r²SCAN predicts that Ge1 H3 Rh1 Y2 (space group Amm2, #38) has a cell volume per atom of 13.6 Å^3/atom.
r2SCAN+rVV10 gives I1 Ir1 Te1 (space group C2/m, #12) a cell volume per atom of 28.0 Å^3/atom.
MS2 gives GaInSb2 (space group C222) a cell volume per atom of 24.6 Å^3/atom.
r²SCAN gives cubic perovskite rubidium calcium hydride a cell volume per atom of 18.4 Å^3/atom. In experiments on it, the volume is 18.80 Å³/atom (diffraction).